DFT results

When Ti6RhP2 (space group P-62m) is calculated with r2SCAN, the plasma frequency ω$_p$ is 3.17 eV, the square root of the mean-square Fermi velocity is 2.53 ×10⁵ m/s, the ρ$_{0λ}$ product is 13.1 ×10⁻¹⁶ Ω m², the min. plasma freq. is 2.34 eV, the ħω_p (max) is 4.38 eV and the ρλ product along the best axis is 7.15 ×10⁻¹⁶ Ω m². When V2CrMo (space group P4/mmm) is calculated with HSE06, the computed band-gap energy is 0.0 eV. We ran r2SCAN on Rb2KAu3Bi2 (space group R-3m) and found that its reciprocal of the direction-averaged inverse hole effective mass is 0.433 m0. We ran r²SCAN+rVV10 on orthorhombic RbAuPo (space group #51) and found that its electron mass parallel to the a-axis is 0.16 m0, its c-axis electron effective mass is 0.56 m0 and its effective mass of electrons along the crystallographic b axis is 0.78 m0. When trigonal Ba$_2$La$_2$MgTi$_3$O$_{12}$ (space group #147) is calculated with r²SCAN shifted to the HSE06 gap, the index of refraction at 589 nm for light polarized perpendicular to the c-axis is 2.30 and the real part of the refractive index for E ∥ c at 589 nm is 2.28. We ran r2SCAN on La5Pd2Ga (space group I4/mcm) and found that its E$_{form}$ is -0.6 eV/atom. When triclinic Hg$_3$As$_4$O$_{12}$Br$_2$ (space group #2) is calculated with r²SCAN+rVV10, the shear modulus is 28.6 GPa and the modulus of elasticity is 77.4 GPa. When the (110) surface plane of orthorhombic Li$_7$Ge$_2$ (space group #65) (top layer Li, then Li and Ge and, on the other side, top layer Li, then Ge and Li) is calculated with r2SCAN, the mean surface energy γ is 0.58 J/m2 and the mean tensile surface stress τ (in-plane average) is 1.0 N/m. When monoclinic CmB$_3$O$_6$ (space group #15) is calculated with r2SCAN, the E$_{form}$ is -2.9 eV/atom. We ran vdW-DF2 on tetragonal Pb$_2$IrO$_4$ (space group #123) and found that its mean density of states in a window of roughly ±0.4 eV centred on E$_F$ is 0.784 states/eV per atom. When tetragonal Fe$_4$Ir$_5$Zn (space group #123) is calculated with r2SCAN, the mean Bader basin volume V$_{Bader}$ of Fe is 9.1 Å^3, the mean Bader basin volume V$_{Bader}$ of Ir is 17.6 Å^3 and the mean Bader basin volume V$_{Bader}$ of Zn is 9.5 Å^3. When tetragonal Ga$_8$Pb (space group #139) is calculated with SevenNet-l3i5 (machine-learned potential), the E$_{form}$ is 0.1 eV/atom. In the lab, CaMoO4 (I41/a) shows a formation enthalpy of -372.3 kcal/mol (298 K). We ran vdW-DF3-opt2 on powellite (CaMoO$_4$) and found that its E$_{form}$ is -2.7 eV/atom. When rhombohedral LaNiPt$_2$ (space group #166) is calculated with r2SCAN, the Pt magnetic moment is 0.08 μ_B. When C on O's site in amorphous Y2O3 is calculated with HSE06 (remark: this method missed its lab check; a learned potential made the glass), the spread (1σ) across sites of the vertical defect level above E$_v$ for charge +2 to +1 is 0.36 eV, the spread (1σ) across sites of the vertical defect level above E$_v$ for charge +1 to +2 is 0.32 eV, the spread (1σ) across sites of the vertical defect level above E$_v$ for charge +1 to 0 is 0.37 eV, the spread (1σ) across sites of the vertical defect level above E$_v$ for charge 0 to +1 is 0.38 eV, the spread (1σ) across sites of the vertical defect level above E$_v$ for charge -1 to 0 is 0.26 eV and the spread (1σ) across sites of the vertical defect level above E$_v$ for charge -1 to -2 is 0.30 eV. When monoclinic C$_4$H$_{14}$Br$_4$N$_2$Sn (space group #14) is calculated with r²SCAN+rVV10, the stiffness matrix element C$_{46}$ is 0.5 GPa. Measurements on BaSiF6 (R-3m) find a volume of 13.08 Å³/atom (diffraction). We ran r2SCAN on BaSiF6 (space group R-3m) and found that its V/N is 13 Å³/atom. When cubic ZrPt$_3$B (space group #221) is calculated with MACE-MPA-0 (machine-learned potential), the lowest zone-center optical phonon frequency (negative if imaginary) is -88.16 cm⁻¹. We ran r2SCAN on Ca4Y3S8 (space group C2/m) and found that its ε″ (interband, 3 eV) is 0.25 and its ε″ (interband, 5 eV) is 4.6. When Hf5Co2Pt (space group Fmmm) is calculated with r2SCAN, the mean density of states in a window of roughly ±0.4 eV centred on E$_F$ is 0.974 states/eV per atom. We ran LDA on cubic TaNb$_2$ (space group #227) and found that its V/N is 18 Å³/atom. We ran PET-MAD-S 1.6 (machine-learned potential) on tetragonal ordered Mg$_{0.5}$Cd$_{0.5}$O (space group #122) (remark: without LO-TO splitting) and found that its maximum zone-center phonon frequency (no LO-TO splitting) is 551 cm⁻¹. When Fm-3m Pt(110) on P-43m Cu3TaS4(110), fit 2 is calculated with r²SCAN+rVV10 (remark: this method failed a lab check: work of separation), the ideal work of separation is 2.41 J/m2. When trigonal Sr$_2$SeH$_2$ (space group #164) is calculated with MACE-MPA-0 (machine-learned potential), the lowest zone-center optical phonon frequency (negative if imaginary) is 95.97 cm⁻¹. We ran r2SCAN on the Si-La pair (Si$_\text{Hf}$–La$_\text{Zr}$) in ordered Hf$_{0.5}$Zr$_{0.5}$O$_2$ (space group #7) (ordered alloy phase) (remark: the host may rearrange around La_Zr–Si_Hf(+1)) and found that its pair binding energy (energy cost of separating the pair) for La$_\text{Zr}^{0}$ + Si$_\text{Hf}^{+}$ ⇌ (La$_\text{Zr}$–Si$_\text{Hf}$)$^{+}$ is 0.97 eV. When the tetragonal Ba$_2$SnO$_4$(001)/TiO$_2$(100) (P4$_2$/mnm) heterointerface is calculated with r²SCAN+rVV10 with HSE06 band edges, the valence band discontinuity ΔE$_v$ (positive if higher in the film) is 1.97 eV and the conduction band discontinuity ΔE$_c$ (positive if higher in the film) is 3.01 eV. We ran r²SCAN with HSE06 band edges on a substitutional C impurity at the P site in hexagonal Ca$_2$CuZn$_2$P$_3$ (space group #194) (Wyckoff 4f, x = 1/3, y = 2/3, z = 0.07) and found that its acceptor level (0/−) above E$_v$ is 0.02 eV and its acceptor level (0/−) below E$_c$ is 0.87 eV. When monoclinic MgIn$_2$Se$_2$Te$_2$ (space group #5) is calculated with DD-r²SCANH, the computed smallest direct gap is 2.293 eV. When P-3m1 Mg3Nb6O11(10-10) on Cmce FeSi2(110) is calculated with r²SCAN+rVV10 with HSE06 band edges, the valence band discontinuity ΔE$_v$ (positive if higher in the film) is -0.346 eV and the conduction band discontinuity ΔE$_c$ (positive if higher in the film) is -0.787 eV. We ran r2SCAN on cubic La$_{12}$Fe$_6$Bi (space group #204) and found that its plasma frequency ω$_p$ is 1.76 eV, its square root of the mean-square Fermi velocity is 2.05 ×10⁵ m/s, its ρ$_{0λ}$ product is 35.9 ×10⁻¹⁶ Ω m² and its spin polarisation of the current is 17 %. We ran r²SCAN with spin–orbit coupling on 3R-MoSeS (space group #160) (remark: The undoped crystal's own electrons and holes change the coefficient by 10 μV/K or more up to 10¹⁸ per cm³ at 900 K, and the second set's often at heavier doping and lower temperature too. Those values hang on the gap, and on giving electrons and holes the same relaxation time. r2SCAN usually makes a gap too narrow. HSE06 gives these bands a gap of 1.33 eV) and found that its thermopower of the undoped material at 600 K assuming DOS-proportional scattering is 600 uV/K and its thermopower of the undoped material at 900 K assuming DOS-proportional scattering is 448 uV/K. When Sn3Ge5Si2O20 (space group P2) is calculated with HSE06, the computed band-gap energy is 3.9 eV.